First-principles data

## MgZnB$_2$O$_5$ [P$\bar{1}$], ion: Mn2+, site: Mg
a hybrid's calculation of manganese's light (HSE06 ΔSCF on r²SCAN+U's structure, scaled to measurement) results
energy of Mn²⁺'s emission: 1.975 eV

## LaInGeS$_4$ [P2$_1$]
r²SCAN results
powder d: 9.63 pm/V
largest d with pump and harmonic polarised alike: 16.1 pm/V
Miller ratio: 0.059 pm/V

## Mg$_3$ZnS$_4$ (magnesium zinc sulfide) [P$\bar{4}$3m], hole-type charge carriers
HSE06 with spin–orbit coupling results
highest power factor over relaxation time (300 K): 23 ×10¹⁰ W/(m K² s)
highest power factor over relaxation time (600 K): 62 ×10¹⁰ W/(m K² s)
highest power factor over relaxation time (900 K): 90 ×10¹⁰ W/(m K² s)

## Mg2In3CrS8 [R-3m]
r²SCAN results
mean spins with what they induce (Cr): 3 μB

## AlInN$_2$ (aluminum indium nitride) [Pmn2$_1$]
PET-OMAD-S (machine-learned potential) results
shear modulus (Hill average): 82.71 GPa
Young's modulus (Hill average): 211.8 GPa
Poisson's ratio (Hill average): 0.280
Vickers hardness (empirical estimate): 12.49 GPa
longitudinal speed of sound in a polycrystal: 6.997 km/s
transverse speed of sound in a polycrystal: 3.868 km/s

## SrMg$_5$P$_4$ (strontium magnesium phosphide) [P$\bar{3}$m1]
SG4 results
bulk modulus: 62 GPa

## V$_7$C$_3$ (vanadium carbide) [Pnma]
r²SCAN results
volume: 10.3 Å³/atom

## a-Si$_{0.6}$Sr$_{0.4}$O$_{1.6}$
r²SCAN results
remark: a learned potential made the glass
formation energy: -3.097 eV/atom

## BiAuS2 [R-3m]
r²SCAN+rVV10 results
electron density of states mass: 0.37 m_e
effective density of conduction states at 300 K: 5.7e+18 per cm³
distance to the next conduction band: 1.27 eV
hole mass: 0.72 m_e
hole density of states mass: 4.3 m_e
effective density of valence states at 300 K: 2.3e+20 per cm³

## ScTiGe4 [Amm2]
r²SCAN results
elastic constant (C11): 218 GPa
elastic constant (C12): 74.4 GPa
elastic constant (C13): 54.8 GPa
elastic constant (C22): 183 GPa
elastic constant (C23): 59.9 GPa
elastic constant (C33): 134 GPa

## a-Hf–Si–O (16.7 at.% Hf, 16.7 at.% Si and 66.7 at.% O), Ba$_{Hf}$ center
HSE06 results
remark: this method missed its lab check; a learned potential made the glass
standard deviation over sites of the vertical level above valence band (charge -1 to -2): 0.21 eV

## Cs$_3$AuI$_2$ (cesium gold iodide) [Immm]
HSE06 results
computed band gap: 3.81 eV

## intermetallic Sc$_2$Co$_3$Ru [R$\bar{3}$m]
r²SCAN results
net moment: 0.74 μB/atom

## intermetallic Fe$_3$Ni$_2$ [I4/mmm]
r²SCAN results
density of states within about 0.4 eV of the Fermi level: 0.675 states/eV per atom
spin polarisation near the Fermi level: -59.16 %
highest zone-centre vibration of the computed cell: 328.1 cm⁻¹
largest spin moment on one atom: 2.963 μB
experimental value: Fe0.6Ni0.4 (alloy, Fm-3m): ordered moment = 2.44 μB (polycrystal, for Fe, 298 K, disordered, neutron scattering)

## intermetallic Ti$_5$Nb$_5$Mo$_2$ [C2/m]
r²SCAN results
net moment: 0.00 μB/atom

## YMgGe [Pnma]
r²SCAN results
states at the Fermi level per eV per atom of its element (Y 4d): 0.97
states at the Fermi level per eV per atom of its element (Ge 4s): 0.012
states at the Fermi level per eV per atom of its element (Ge 4p): 0.12

## Mn2PtS6 [C2/m], at 600 K
r²SCAN+rVV10 results
median speed (heat carriers along the best direction): 2.5 km/s
median lifetime (heat carriers along the best direction): 18 ps

## TiV$_2$SnS$_8$ (titanium vanadium tin sulfide) [P2/m]
rVV10 results
bulk modulus: 43 GPa

## Ag$_2$InGaSe$_4$ (silver indium gallium selenide) [I$\bar{4}$]
HSE06 with spin–orbit coupling results
undoped Seebeck coefficient (a, 600 K): -724 μV/K
undoped Seebeck coefficient (a, 900 K): -489 μV/K
undoped Seebeck coefficient (c, 600 K): -684 μV/K
undoped Seebeck coefficient (c, 900 K): -479 μV/K

## intermetallic CaCdSn [P$\bar{6}$2m]
r²SCAN results
volume: 26.5 Å³/atom

## TlPuO$_3$(SeO$_3$) [P1]
HSE06 results
computed least direct gap: 2.51 eV

## Sc2Pt2Ni2ZnIn [P-4m2]
r²SCAN results
remark: doubtful: the cell and its end members may not have kept one structure
energy of mixing from ScPtNiZn and ScPtNiIn in the I-4m2 structure: 21.39 meV/atom

## La$_6$SbAs$_3$Te$_2$ [C2/m]
r²SCAN+rVV10 results
elastic constant (C11): 150 GPa
elastic constant (C12): 21.7 GPa
elastic constant (C13): 26.8 GPa
elastic constant (C22): 114 GPa
elastic constant (C23): 62.7 GPa
elastic constant (C33): 108 GPa

## Bi$_3$TaO$_7$ (bismuth tantalum oxide) [P$\bar{1}$], Cl$_{O}$ center, 2i site at (0.47, 0.38, 0.69), under the growth conditions most favorable for the defect
r²SCAN with HSE06 band edges results
remark: further charges may be stable
formation energy with Fermi level in mid gap: 2.03 eV

## intermetallic LaMg$_4$In$_{15}$ [P4/mmm]
r²SCAN results
permittivity at 633 nm (ε1): -36
permittivity at 633 nm (ε2): 18

## LuGaB$_2$O$_5$N [P1], pair in the close arrangement
HISS results
remark: doubtful: it includes the strain energy of another functional's geometry
interaction energy of the pair (negative for attraction): -0.156 eV

## MgCrO$_2$ (magnesium chromium oxide) [P4/mmm]
PBEsol+DMFT results
remark: not the ground state
largest lasting moment of a d shell in the paramagnet: 3.862 μB
largest instantaneous moment of a d shell: 3.912 μB

## Hf2Fe3Zn [P63/mmc]
r²SCAN results
energy of formation: -0.20 eV/atom

## DyInI$_3$Br [Pc]
r²SCAN+rVV10 results
shear modulus: 6 GPa
Young's modulus: 17 GPa

## SrTeS2 [C2/c]
HSE06 with spin–orbit coupling results
undoped Seebeck coefficient with scattering by density of states (900 K): -794 μV/K

## CaAg(010)/cubic TaN(100)
r²SCAN+rVV10 results
work of separation: 1.50 J/m²
shortest distance across: 2.38 Å
contact potential: -0.333 eV

## BiInTe$_2$ (bismuth indium telluride) [R$\bar{3}$m], temperature: 300
Boltzmann equation in r²SCAN results
remark: without scattering by electrons
mean lattice thermal conductivity at 300 K by the Boltzmann equation in r2SCAN: 0.96 W/(m K)
lattice thermal conductivity in its worst direction at 300 K by the Boltzmann equation in r2SCAN: 0.80 W/(m K)
ratio of the best direction's lattice thermal conductivity to the worst's at 300 K by the Boltzmann equation in r2SCAN: 1.30